{"compound": "trigonal AsTeTiZr", "space_group": "P3m1", "method": "r2SCAN", "density [g/cm³]": 6.64, "E_compound − E_competing phases [meV/atom]": 123, "cohesive energy Ec [eV atom⁻¹]": 4.85, "DOS(EF) [per eV per atom]": 0.45}
{"compound": "zinc-blende GeSn", "system": "-1.5% equibiaxial strain in (001)", "method": "GFN1-xTB (tight binding)", "ΔE vs. the undeformed cell [meV/atom]": 2.782, "mean in-plane stress σ∥ (positive = tensile) [GPa]": -1.070}
{"compound": "rhombohedral CsRhSe₂", "space_group": "R-3m", "method": "r2SCAN+rVV10", "computed band-gap energy [eV]": 1.05}
{"compound": "trigonal MgO₄Zn₃", "space_group": "P3m1", "system": "+2.4% equibiaxial strain in (0001)", "method": "PBE0@PBE", "computed band-gap energy [eV]": 3.66, "experimental value": "Mg0.25Zn0.75O (alloy, wurtzite, P63mc): band gap 3.8 eV (film, 300 K, optical absorption)"}
{"compound": "Pd", "method": "r2SCAN", "cell volume per atom [A^3/atom]": 14.9, "experimental value": "volume 14.75 Å³/atom (diffraction)"}
{"compound": "KTl2BiCl6", "space_group": "R-3", "method": "r2SCAN+rVV10", "cell volume per atom [A^3/atom]": 32.7}
{"compound": "rhombohedral CrFeO₆Rh₂", "space_group": "R3", "method": "r2SCAN+U", "density [g/cm³]": 6.62, "E_compound − E_competing phases [meV/atom]": 5}
{"compound": "monoclinic Br₆InRbSr₂", "space_group": "P2₁/m", "method": "r2SCAN+rVV10", "net spin moment [μB/atom]": 0.00}
{"compound": "monoclinic F₁₀Fe₃Ni₂", "space_group": "C2/m", "method": "r2SCAN+U", "density [g/cm³]": 4.34, "E_compound − E_competing phases [meV/atom]": 32}
{"compound": "monoclinic BaCuTe₂", "space_group": "P2₁/c", "method": "r2SCAN+rVV10", "cell volume per atom [A^3/atom]": 29.4}
{"compound": "tetragonal Cu₃Ga₈Pt", "space_group": "P4/mmm", "system": "wavelength: 532, thickness: 10", "method": "r2SCAN", "lowest principal plasma energy [eV]": 5.92, "R at 532 nm [%]": 55, "−Re(ε)/Im(ε) at a wavelength of 532 nm": 0.00, "lightness index L*": 80, "red–green coordinate a*": 3, "b*": -1}
{"compound": "hexagonal Ni₂SSe", "space_group": "P-6m2", "system": "+3% axial strain in the [1-100] direction", "method": "AM05", "computed band-gap energy [eV]": 0.00}
{"compound": "tetragonal Cu₂S₂Tl", "space_group": "I4/mmm", "method": "r2SCAN+rVV10, from the optical spectrum", "plasma frequency of the conduction electrons [eV]": 2.98}
{"compound": "Sc4Cu3Au", "space_group": "Im-3m", "method": "rSCAN", "remark": "doubtful: it includes the strain energy of another functional's geometry", "ΔE_mix vs. Pm-3m ScAu and Pm-3m ScCu [meV/atom]": 1.735}
{"compound": "RuNbO4", "space_group": "Cmmm", "method": "PBEsol", "unit-cell edge length a [Å]": 6.490, "unit-cell parameter b [Å]": 6.590, "lattice parameter c [Å]": 3.083, "density [g/cm³]": 6.498, "mean nearest-neighbour distance [Å]": 1.994, "minimum distance from Ru to its nearest neighbors [Å]": 1.988}
{"compound": "orthorhombic Cs₂SSe", "space_group": "Imm2", "method": "r2SCAN+rVV10", "cell volume per atom [A^3/atom]": 44.4}
{"compound": "orthorhombic O₅Pb₂Sc₂", "space_group": "Pbam", "method": "r2SCAN", "optical dielectric constant": 5.64, "lowest zone-center optical phonon frequency [cm⁻¹]": 53, "ω_max(Γ) with LO–TO splitting [cm⁻¹]": 703}
{"compound": "AlBP2", "space_group": "P-4m2", "method": "PBEsol", "density [g/cm³]": 2.637, "mean nearest-neighbour distance [Å]": 2.110, "unit-cell edge length a [Å]": 3.469, "lattice parameter c [Å]": 5.218, "average distance from the Al site to its 4 nearest neighbors [Å]": 2.313}
{"compound": "L12 Al₃Sc", "system": "external pressure of 20 GPa", "method": "LAK", "density of states N(E) averaged over approximately EF ± 0.2 eV [states/eV per atom]": 0.241, "mean Fermi velocity ⟨vF⟩ [10⁵ m/s]": 9.379}
{"compound": "GaN doped with magnesium (10^17.3 cm⁻³) and indium (10^19 cm⁻³) and annealed at 850 °C following growth at 1400 °C in 10^0 bar of hydrogen with anion share 1", "method": "HSE (33% exact exchange)", "remark": "hydrogen from H2 or its compound with the anion, whichever gives it the lower chemical potential", "acceptor transition level relative to the VBM [eV]": 0.461}
{"compound": "palmierite-type O₈Sr₃V₂", "method": "an optimally tuned hybrid with spin-orbit coupling", "computed band-gap energy [eV]": 6.08, "experimental value": "band gap 3.75 eV (powder, UV-vis diffuse reflectance)"}
{"compound": "BaPdBi", "space_group": "P-6m2", "method": "r2SCAN+rVV10", "computed band-gap energy [eV]": 0.00}
{"compound": "orthorhombic C₂GeSn₃", "space_group": "Imm2", "method": "PBE+D3(BJ)", "computed band-gap energy [eV]": 0.00}
{"compound": "rhombohedral Al₅P₃Sb₂", "space_group": "R3m", "method": "PBEsol", "cell volume per atom [A^3/atom]": 23.7}
{"compound": "monoclinic B₄N₃P", "space_group": "Cm", "method": "PBEsol", "cell volume per atom [A^3/atom]": 8.9}
{"compound": "monoclinic CsLuS₄Sn", "space_group": "P2₁/m", "method": "r2SCAN+rVV10", "density [g/cm³]": 4.41, "E_compound − E_competing phases [meV/atom]": 4, "cohesive energy Ec [eV atom⁻¹]": 4.47}
{"compound": "Pt2CdZn", "space_group": "P4/mmm", "method": "r2SCAN", "cell volume per atom [A^3/atom]": 15.7, "experimental value": "volume 15.22 Å³/atom (diffraction)"}
{"compound": "ThIrSb", "space_group": "F-43m", "method": "r2SCAN", "formation energy per atom [eV atom⁻¹]": -1.05}
{"compound": "tetragonal Bi₂ClEuO₄", "space_group": "P4/mmm", "method": "r2SCAN+rVV10", "B [GPa]": 80, "modulus of rigidity [GPa]": 41, "tensile modulus [GPa]": 106}
{"compound": "tetragonal ClIK₂", "space_group": "P4/mmm", "method": "GW (G₀W₀@PBE)", "computed band-gap energy [eV]": 6.60}
{"compound": "rhombohedral CdHgTe₂", "space_group": "R3m", "method": "PBE", "computed band-gap energy [eV]": 0.00}
{"compound": "BiAsTe3", "space_group": "C2/m", "method": "r2SCAN+D4", "cell volume per atom [A^3/atom]": 32.4}